composition	volume of the unit cell (experimental)
NaScP2O7 (P21/c, Z = 4, 293 K, diffraction)	576.1 Å³, or 13.09 Å³ per atom
Ti5Si3 (P63/mcm, Z = 2, polycrystal, 295 K, X-ray diffraction)	247.9 Å³, or 15.49 Å³ per atom
Yb2Tl (Pnma, 12 atoms per cell, diffraction)	373.5 Å³, or 31.13 Å³ per atom
B5H9 (tetragonal, I4mm, Z = 2)	275.8 Å³, or 9.85 Å³ per atom
CrCoP (Pnma, Z = 4, cell quoted from ICSD 622489)	136.8 Å³, or 11.40 Å³ per atom
Si3N4 (β, P63/m, 14 atoms per cell)	145.7 Å³, or 10.41 Å³ per atom
SrIn2P2 (hexagonal layered, P63/mmc, 10 atoms per cell, single crystal, quoted from earlier crystal growth work)	258.6 Å³, or 25.86 Å³ per atom
DyAs (NaCl type, Fm-3m, 8 atoms per cell, 298 K)	194.1 Å³, or 24.26 Å³ per atom